Calculated properties

ScTeI (Pmmn) | HSE06 | theoretical band gap 1.40 eV
Ru2CoNiAl4 (P4mm) | HISS+SOC | theoretical band gap 0.00 eV
(100) Pd5Ni2 surface (I4/mmm), thickness t = 4.0 Å | LDA | theoretical band gap 0.00 eV
InBi (Pmmn), (010) surface, 14.1 Å film | HISS+SOC | theoretical band gap 0.00 eV
Cs3CeF7 (Cm) | HSE06 | theoretical band gap 5.14 eV
Cr4Ga (I4/m) | HSE06 | theoretical band gap 0.00 eV
CsNpCl6 (R-3m) | HSE06 | theoretical band gap 2.49 eV
Pb2CdSnSe4 (P2/m) | rVV10 | theoretical band gap 0.00 eV
Sn2WO5 (P21/c) | HSE06 | theoretical band gap 2.86 eV
C22H42 (P-1) | HSE06 | theoretical band gap 5.75 eV
NaSrBi (P-62m) | r2SCAN+rVV10 | theoretical band gap 0.82 eV
ZnGaPS (R3m) | HSE06 | theoretical band gap 2.78 eV
HfPd7Au4 (P-1) | HSE06 | theoretical band gap 0.00 eV
CsSnSb (P63mc) | r2SCAN+rVV10 | theoretical band gap 0.46 eV
HfTaSe2Te2 (Cm), sheet, 3 layers | HSE03 | theoretical band gap 0.00 eV
C7H6O4 (P-1) | HSE06 | theoretical band gap 3.36 eV
C12H2AgBr2N4 (P-1) | HSE06 | theoretical band gap 0.55 eV
Ba2MgB6O12 (R-3) | HSE06 | theoretical band gap 7.19 eV; vs lab value: optical gap = 6.97 eV (single crystal, UV transmission cut-off)
Ti2FeRhSb2 (R3m) | r2SCAN | theoretical band gap 0.00 eV
Ga0.875Fe0.125P (F-43m), substitutionally disordered alloy | HSE06 (remark: HSE06's gap comes out narrower than the semilocal one, so one of them is wrong) | theoretical band gap 0.00 eV
K2In2IBr5 (P1) | HSE06 | theoretical band gap 2.09 eV
ScBN2 (C2/m) | r2SCAN+rVV10 (remark: doubtful: the gap is so narrow that the bands may be crossed or inverted) | theoretical band gap 0.08 eV
KIr4Al3As (P4/nmm) | HSE06 | theoretical band gap 0.00 eV
ScInTeSe (Pm), m/n superlattice, m = 1, n = 1 | HSE12s | theoretical band gap 0.63 eV